First-principles data

## RhAsS (space group Pca21)
r2SCAN shifted to the HSE06 gap results
calculated onset above band gap: 0.45 eV
onset of direct absorption at 10 per μm: 2.50 eV
direct absorption at 589 nm: 0.00 per μm
efficiency of an ideal solar cell 0.5 μm thick by direct absorption: 12.3 %

## Rb2BaPaSe4 (space group P2/m)
r2SCAN+rVV10 results
field gradient Vzz (Ba): 7.71 ×10²¹ V/m²
field gradient's asymmetry (Ba): 0.92
quadrupole coupling size (Ba): 44.0 MHz
highest NQR line (Ba): 24.9 MHz

## Fe2MnPd (space group Fm-3m), at 5 GPa
DFT-PBEsol results
remark: doubtful
density of states within about 0.2 eV of the Fermi level: 1.536 states/eV per atom
spin polarisation near the Fermi level: -9.00 %

## Cr3Al (space group Pm-3n), on the lattice of Cr3Si
DFT-PBEsol results
lowest optical phonon at the zone centre (negative if imaginary): 194.4 cm⁻¹

## α-Fe2O3, start: r²SCAN
spin-polarised G0W0 from r2SCAN (with PBEsol+U's spin-orbit coupling added) results
band gap by G0W0 from r2SCAN with spin-orbit coupling: 2.29 eV
splitting of the conduction edge between the spins by G0W0 from r2SCAN with spin-orbit coupling: 0.00 eV
margin from the conduction edge up to the lowest empty d level by G0W0 from r2SCAN with spin-orbit coupling: 0.00 eV

## a-In2O3-MgO (molar ratio 58.7:41.3)
r2SCAN+rVV10 results
remark: a learned potential made the glass
harmonic heat capacity (500 K): 0.475 J/(g K)
harmonic heat capacity (600 K): 0.489 J/(g K)

## Ce2Pd21Si6 (space group Fm-3m)
DFT-r2SCAN results
volume: 15.7 Å³ per atom

## Co3Ge (space group Pm-3m)
DFT-r2SCAN results
nearest neighbours (Co–Co): 2.54 Å
nearest neighbours (Co–Ge): 2.54 Å

## Cu2SiSe3 (space group Cc), Cu self-interstitial
DFT-HSE06 results
remark: further charges may be stable
transition level above valence band (+1/-1): 1.25 eV
transition level below conduction band (+1/-1): 0.14 eV

## Gd6MoO12 (space group R-3)
DFT-r2SCAN results
vibrational free energy (50 K): 57 meV/atom
vibrational free energy (100 K): 55 meV/atom
vibrational free energy (200 K): 44 meV/atom
vibrational free energy (298 K): 24 meV/atom
vibrational free energy (600 K): -73 meV/atom
vibrational free energy (1000 K): -259 meV/atom

## Co2Ag2GaSb (space group P-6m2)
DFT-PBEsol results
volume: 14.7 Å³ per atom

## Be2SnGeAs4 (space group I-4)
DFT-r2SCAN results
remark: signs depend on the cell's orientation
piezoelectric stress coefficient (e14): -0.10 C/m²
piezoelectric stress coefficient (e15): -0.01 C/m²
piezoelectric stress coefficient (e31): -0.01 C/m²
piezoelectric stress coefficient (e36): -0.11 C/m²

## PN4H8I (space group P4/nbm)
r2SCAN+rVV10 results
nearest neighbours (N–H): 1.01 Å
nearest neighbours (P–N): 1.62 Å
nearest neighbours (H–I): 2.73 Å

## MgIn2Se4 (space group I-4)
rev-vdW-DF2 results
energy relative to the R-3m structure: 3.03 meV/atom

## CaCo3Ga2 (space group P6/mmm)
DFT-r2SCAN results
wavelength (dip in reflectance): 410 nm
reflectance (dip in reflectance): 45 %

## beta-Ga2O3 (space group C2/m)
optB86b-vdW results
formation energy: -1.99 eV per atom
measured: formation enthalpy = -1089 kJ/mol (298.15 K)

## AgPuTe2 (space group P-421m)
r2SCAN+rVV10 results
effective density of valence states at 300 K: 5.9e+19 per cm³
distance to the next valence band of its spin: 0.00 eV
distance to the valence top of the other spin: 0.14 eV

## LiNiScF6 (space group P42nm)
r2SCAN+U shifted to the HSE06 gap results
refractive index at long wavelengths: 1.51
electronic permittivity: 2.28
refractive index at 589 nm: 1.52
birefringence at long wavelengths: 0.031
birefringence at 589 nm: 0.032
Abbe number: 73

## Cs(OF2)(PF6) (space group P-1)
r2SCAN+rVV10 results
volume: 15.2 Å³ per atom

## monoclinic HfO2 (space group P21/c), interstitial Cr
r2SCAN with HSE06 band edges results
emission width at 300 K (electron capture at charge +3): 0.74 eV

## Ga2MoO6 (space group Pbcn)
DFT-r2SCAN results
net magnetic moment: 0.00 μB per atom

## Co2ZnAl (space group Fm-3m)
DFT-r2SCAN results
largest spin moment within a sphere: 0.70 μB

## FeVO4 (space group I41md)
r2SCAN+U results
largest atomic moment: 3.93 μB
magnetisation: 0.00 T
lead of parallel spins over the best other order: -71 meV per magnetic atom
measured: FeVO4 (P-1): ordered moment = 4.51 μB (for Fe, the largest of three sites, along the ellipse's major axis, at 2 K, by neutron diffraction)

## Sr8ZnSn2 (space group C2/m)
DFT-r2SCAN results
states at the Fermi level per eV per atom of its element (Sr 4d): 0.37
states at the Fermi level per eV per atom of its element (Zn 3d): 0.004
states at the Fermi level per eV per atom of its element (Sn 5s): 0.010
states at the Fermi level per eV per atom of its element (Sn 5p): 0.12